According to r²SCAN, BaZnTe2O7 [Ama2, No. 40] (T = 600 K) has a frequency below which heat is carried in 100 nm grains (50%) of 58 cm-1 and a frequency below which heat is carried in 100 nm grains (90%) of 346 cm-1. At the HSE06 level, Tl2CuCdCl6 [I4/m] shows a computed band gap of 2.21 eV. According to HSE06, holes in SrGeO3 [P-1] (remark: The holes are so heavy that they may hop rather than move in bands, which the calculation assumes) has a Seebeck coefficient at 300 K (doping 1e+18 per cm³) of 728 μV/K, a Seebeck coefficient at 300 K (doping 1e+19 per cm³) of 529 μV/K, a Seebeck coefficient at 300 K (doping 1e+20 per cm³) of 330 μV/K and a Seebeck coefficient at 300 K (doping 1e+21 per cm³) of 127 μV/K. According to r²SCAN+rVV10, Cs2PdI2Cl4 [I4/mmm, No. 139] has a volume of 32.0 Å³ per atom. As measured, it has a volume of 33.15 Å³/atom (diffraction). According to r²SCAN+rVV10 with HSE06 band edges, Mg (0001) (P6_3/mmc) on a CdCl2 (0001) (R-3m) substrate (remark: this method failed a lab check: a barrier's change between two metals on one substrate) has an electron barrier of 0.118 eV and a hole barrier of 4.74 eV. At the r²SCAN+U level, BaNiTeO6 [P312] shows a mean Bader basin volume (Ba) of 25.7 Å³, a mean Bader basin volume (Ni) of 6.8 Å³, a mean Bader basin volume (Te) of 8.7 Å³ and a mean Bader basin volume (O) of 14.6 Å³. At the PBEsol level, BaKBiTe3 [P2_1/m, No. 11] (at the lattice parameters of BaAgBiTe3) shows an electron effective mass of 0.11 electron masses. At the r²SCAN+U+rVV10 shifted to the HSE06 gap level, MnAlBr6 [C2/m, No. 12] shows a refractive index at 589 nm (along b) of 1.62, a refractive index at 589 nm (perpendicular to the bc plane) of 1.90 and a refractive index at 589 nm (along c) of 2.22.